Calculated properties

Crystal, Space group, System, experimental value, Functional, Remark, Volume [A^3/atom]
Cs2RbP, Fm-3m, -, -, DFT-r2SCAN, -, 39.9
9R-BaRuO3, R-3m, -1.6% uniaxial strain along [0001], unstrained BaRuO3 (R-3m): volume = 13.78 Å³/atom (diffraction), HSE12s+SOC, -, 13.5
zinc-blende BeO, -, under an applied pressure of 2 GPa, BeO (P63mc) at ambient pressure: volume = 6.90 Å³/atom (diffraction), PET-OMat-S+D3(BJ) (machine-learned potential), -, 6.8
CuPd2Zr, I4/mmm, -, -, DFT-r2SCAN, -, 15.5
Bi, I4/mmm, -, "Bi (R-3m): volume = 34.99 Å³/atom (4 K, diffraction)", mBEEF, doubtful: it relaxed to a cell whose proportions differ from the given one's by over 8%, 30.5
Au4V, I4/mmm, biaxially strained by -1.5% in the (001) plane, -, DFT-r2SCAN, -, 16.5
Sc4Mg3Sn, R-3m, -, -, DFT-r2SCAN, -, 22.6
AgLi2PSe3S, Cm, -, -, DFT-r2SCAN, -, 22.3
La3Co13B2, P6/mmm, -, -, DFT-r2SCAN, -, 13.5
Ag2Al2SSe3, C2, +3.6% uniaxial strain along [100], -, DFT (LDA), -, 22.7
In3Pd2Hf3, P-62m, -, -, PET-MAD-S 1.6 (machine-learned potential), -, 19.9
CeCu2Si2, I4/mmm, -, "volume = 16.59 Å³/atom (198 K, diffraction)", DFT-PBEsol, -, 15.8
ordered Sc0.5Al0.5N, R3m, under an applied pressure of 4 GPa, -, DFT-PBEsol, -, 12.1
InTi2Hf, Pmmm, -, -, PET-MAD-S 1.6 (machine-learned potential), -, 19.5
MgSbSe3, R-3, -, -, PET-OMAD-S+D3(BJ) (machine-learned potential), -, 24.0
wurtzite GeC, P6_3mc, biaxially strained by -1.5% in the (0001) plane, -, DFT-PBEsol, -, 11.6
Al4MgSc, F-43m, -, -, DFT-r2SCAN, -, 18.2
ordered Na1.5Li0.5MoO3, P-1, -, -, r2SCAN+U, -, 11.1
AgTeF6, Fm-3m, -, -, DFT-PBEsol, -, 19.7
In2CdSiO6, R3, -, -, PET-OMAD-S (machine-learned potential), -, 11.5
Rh2NiLa6, P2_1/c, -, -, DFT-r2SCAN, -, 30.0
MnTi4S8, P-3m1, -, -, r2SCAN+rVV10, -, 18.3
In6P2AsSb3, P3m1, -, -, HISS, -, 30.0
FeBiBa2O5, Cmc2_1, -, -, r2SCAN+U, -, 17.5
In2LiAsS2, I-4m2, -, -, r2SCAN+rVV10, -, 24.2
IrRhHf2, Cmcm, -, -, DFT-r2SCAN, -, 17.6
Y3CeK3Se8, R-3m, -, -, r2SCAN+rVV10, -, 30.5
Sc7NCl12, R-3, -, -, DFT-r2SCAN, -, 21.3
Ga2PtMg, Cmcm, -, -, DFT-r2SCAN, -, 17.0
Sr2BaO3, Cmcm, -, -, DFT-PBEsol, -, 17.6
Bi2SmTl3S6, C2/m, -, -, r2SCAN+rVV10, -, 26.8
TlRbO, R3m, -, -, DFT (LDA), -, 22.8